Crystal & Symmetry & System & Theory & Remark & Result & lab value \\
\hline
I4/mmm Mn2Au(001) on Fm-3m ThN(100) & - & - & r2SCAN+rVV10 & - & interface separation energy 2.29 J/m2; shortest nearest-neighbour distance across the interface 2.77 Å; work function of Mn$_2$Au minus that of ThN 2.23 eV & - \\
(001)-oriented Ag$_2$BaTe$_2$ surface & #62 & outermost layer BaTe, subsurface Ag & r2SCAN+rVV10 & - & surface energy per unit area 0.67 J/m2 & - \\
Hf3Ge2 & P4/mbm & - & DFT-r2SCAN & - & magnetic moment 0.00 Bohr magnetons per atom & - \\
Pt$_2$MgCa$_2$ & #71 & - & DFT-r2SCAN & - & dω_max/dP 7.4 cm-1/GPa; mode Grüneisen parameter γ of the highest optical phonon 1.78; minimum mode Grüneisen parameter for frequencies at or above 50 cm-1 1.12; bulk modulus 73 GPa & - \\
Zn$_4$Cu$_2$Zr$_3$ & #66 & - & DFT-r2SCAN & - & volume per atom 16.5 Å³ per atom & - \\
SnAlAg & #11 & - & DFT-r2SCAN & - & elastic tensor component C$_{46}$ -0.2 GPa & - \\
Zn$_5$SrBa$_4$ & #123 & - & r2SCAN+SOC & doubtful: it includes the strain energy of another functional's geometry & formation energy -0.15 eV/atom & - \\
cubic lead titanium oxide & - & - & DFT-r2SCAN & - & absolute CBM offset between spin channels 0.00 eV; energy of the next band above the CBM at the same k-point, relative to the CBM 0.00 eV; minimum splitting between the top two valence bands near the VBM 1.03 eV; lowest hole effective mass in any crystal direction 0.48 mₑ; effective hole mass m$_h$* along the direction of largest mass 0.48 mₑ; energy separation between the VBM and the opposite-spin valence band edge 0.00 eV & - \\
CdSrB$_2$O$_5$ & #15 & - & DFT-r2SCAN & - & density-of-states mass of conduction electrons 0.49 mₑ; effective conduction band density of states (300 K) 8.7e+18 per cm³; energy distance from the lowest conduction band to the next 0.88 eV; m$_h$* 5.7 mₑ; effective hole mass for density of states calculations 9.0 mₑ; valence band effective density of states N$_v$ at 300 K 6.8e+20 per cm³ & - \\
Ta$_3$Sc$_{11}$O$_{24}$ & #1 & - & DFT-r2SCAN & - & calculated bandgap energy 4.34 eV & - \\
AlGaCaS$_4$ & #63 & - & DFT-r2SCAN & - & pressure derivative of the band gap -17.2 meV/GPa; calculated derivative of the band gap with respect to ln V 1.03 eV; calculated slope of the minimum direct gap vs. ln(V/V$_0$) 0.97 eV; B 59.7 GPa & - \\
m-hafnium dioxide & - & F$_{\mathrm{O}}$–Ca$_{\mathrm{Hf}}$ complex & DFT-HSE06 & - & binding energy (Ca$_{\mathrm{Hf}}^{-2}$ + F$_{\mathrm{O}}^{+1}$ ⇌ (Ca$_{\mathrm{Hf}}$–F$_{\mathrm{O}}$)$^{-1}$, positive = bound) 1.02 eV & - \\
Li$_5$VP$_2$O$_8$F$_2$ & #14 & - & r2SCAN+U & - & volume per atom 9.8 Å³ per atom & volume = 9.89 Å³/atom (150 K, diffraction) \\
christelite (Cu$_2$Zn$_3$(SO$_4$)$_2$(OH)$_6$·4H$_2$O) & - & - & r2SCAN shifted to the HSE06 gap & - & zero-frequency electronic refractive index 1.59; electronic dielectric constant 2.52; real part of the complex refractive index at 589 nm 1.60; birefringence in the long-wavelength limit 0.028; birefringence at 589 nm 0.032; constringence 63 & - \\
Ga$_7$RhSr$_2$ & #115 & - & DFT-r2SCAN & - & 450 nm reflectance 55 %; 550 nm reflectance 61 %; 633 nm reflectance 58 %; 650 nm reflectance 57 % & - \\
NaGaO2 & - & (010) film, about 7 Å thick & DFT-HSE06 & - & calculated bandgap energy 4.04 eV & - \\
double perovskite TaScSr$_2$O$_6$ & #14 & vanadium-on-Sc substitution & DFT-HSE06 & - & (+1/+2) level relative to the valence band maximum 1.68 eV; (+1/+2) level's depth below the conduction band minimum 3.42 eV; (0/+1) level relative to the valence band maximum 2.51 eV; (0/+1) level's depth below the conduction band minimum 2.59 eV; (−1/0) level relative to the valence band maximum 3.90 eV; (−1/0) level's depth below the conduction band minimum 1.20 eV & - \\
SnIr$_2$Si & #59 & - & DFT-r2SCAN & - & volume per atom 16.8 Å³ per atom & - \\
Co$_5$Fe$_{11}$ & #221 & double counting: fixed, bands: r2scan, kelvin: 600 & r2SCAN+DMFT at 600 K with a fixed double counting & - & DMFT magnetic-ion character of the band-edge states (lesser of the two edge values, 0 if there is no gap or a broad band defines it) 0.00 %; mean persistent Fe moment (DMFT) 2.00 Bohr magnetons & - \\
NiCoLa$_2$O$_6$ & #148 & - & DFT-PBEsol & - & magnetic moment 0.21 Bohr magnetons per atom & - \\
AlInPAs & #160 & -0.5% (0001) biaxial strain & DFT-PBEsol & - & minimum optical phonon frequency ω$_{min}$ at the Γ point (imaginary modes negative) 59.25 cm⁻¹; orientation-averaged phonon thermal conductivity at 300 K 31.33 W/mK; 300 K lattice thermal conductivity (LTC) transverse to the c axis 33.28 W/mK; c-axis component of the lattice thermal conductivity tensor at 300 K 27.41 W/mK; Tr(κ$_L$)/3 at 300 K with zero isotopic mass variance 31.41 W/mK & - \\
GaZnIrCo & #216 & - & DFT-r2SCAN & - & magnetic moment 0.00 Bohr magnetons per atom & - \\
(11-20)-oriented AlPtSr$_2$ surface & #160 & slab thickness = 8.7 Å & DFT-r2SCAN & doubtful & density of states within about 0.2 eV of the Fermi energy 0.728 states/eV per atom & - \\
eulytite-type Bi$_4$Ge$_3$O$_{12}$(100)/monoclinic Zn$_3$Mo$_2$O$_9$(001) & - & - & r2SCAN+rVV10 with HSE06 band edges & - & band offset VBM(Bi$_4$Ge$_3$O$_{12}$) − VBM(Zn$_3$Mo$_2$O$_9$) 0.04 eV & - \\